compound & space group & case & method & remark & result & observed \\
\hline
γ-Ge$_3$N$_4$ & Fd$\bar{3}$m & biaxially strained by -0.8% in the (110) plane & GGA-PBEsol & doubtful & m$_h$* (harmonic average over directions) 0.912 m_e & - \\
AlY$_4$At$_5$ & C2/m & - & r²SCAN+rVV10 & - & g(E$_F$) 0.41 per eV per atom & - \\
Pm-3m TmAu(110) on I41/amd CaCrO4(101) & - & - & r²SCAN+rVV10 with HSE06 band edges & this method failed a lab check: a barrier's change between two metals on one substrate; 4f levels left out & Schottky barrier Φ$_n$ 0.22 eV; Schottky barrier Φ$_p$ 3.34 eV & - \\
C$_6$H$_4$Cl$_2$CuN$_2$S & P2$_1$/m & - & r²SCAN+rVV10 & - & density-of-states mass m$_d$* for holes 5.3 m_e; hole effective density of states (Nv) at 300 K 3.1e+20 cm⁻³; energy separation to the next valence band of the same spin 0.01 eV & - \\
Pt$_6$Y$_5$ & Cmmm & - & r²SCAN & - & occupation n_4d per Y atom 1.9; occupied Y 4d band centre relative to E$_F$ -2.87 eV; occupation n_5d per Pt atom 9.0; occupied Pt 5d band centre relative to E$_F$ -3.42 eV & - \\
Ca2Ta2O7 & Cmc21 & - & r²SCAN & has imaginary modes & largest imaginary phonon frequency -123 cm-1; highest lattice vibrational frequency 938 cm-1; highest zone-center longitudinal optical phonon frequency 883 cm-1 & - \\
B20 CoSi & P213 & - & r²SCAN & may be too low, without LO-TO splitting & highest lattice vibrational frequency 460 cm-1 & - \\
amorphous Ga0.8B0.2O1.09N0.27 on 4H-SiC & - & - & r²SCAN with hybrid band edges & a learned potential made the glass; this method failed a lab check: barrier for electrons & conduction-band offset ΔE$_c$ (barrier for electrons) -0.427 eV & - \\
SnPdSe$_3$ & C2/m & - & r²SCAN+rVV10 & - & vib. free energy (50 K) 26 meV/atom; vib. free energy (100 K) 20 meV/atom; vib. free energy (200 K) -3 meV/atom; vib. free energy (298 K) -38 meV/atom; vib. free energy (600 K) -189 meV/atom; vib. free energy (1000 K) -447 meV/atom & - \\
KAgTeBr6 & P312 & - & r²SCAN+rVV10 & - & hole eff. mass (ab plane) 4.5 m_e; hole eff. mass (c direction) 4.9 m_e & - \\
LaAgAuAl2 & I-4m2 & - & r²SCAN & - & bulk modulus 90 GPa & - \\
zvyagintsevite (PbPd$_3$) & - & - & r²SCAN & - & V/N 17.0 Å^3/atom & volume 16.16 Å³/atom (diffraction) \\
BeSiP$_2$ & I$\bar{4}$2d & - & r²SCAN & - & C$_{11}$ 175 GPa; C$_{12}$ 59.8 GPa; C$_{13}$ 62.0 GPa; C$_{33}$ 180 GPa; C$_{44}$ 92.6 GPa; C$_{66}$ 91.1 GPa & - \\
TiMg$_6$O$_8$ & Fm$\bar{3}$m & uniaxial [001] strain of +2%, laterally clamped & GGA-PBEsol & - & m$_h$* (harmonic average over directions) 1.932 m_e; strain energy per atom 2.884 meV/atom; uniaxial stress (tension positive) 4.452 GPa & - \\
ICl$_2$ & P1 & - & r²SCAN+rVV10 & - & I–Cl nearest-neighbor distance 2.40 Å & - \\
CdKCl$_3$ & Pnma & holes & r²SCAN + SOC & - & maximum power factor per unit relaxation time (PF/τ) at 300 K 17 ×10¹⁰ W/(m K² s); maximum power factor per unit relaxation time (PF/τ) at 600 K 23 ×10¹⁰ W/(m K² s); maximum power factor per unit relaxation time (PF/τ) at 900 K 24 ×10¹⁰ W/(m K² s) & - \\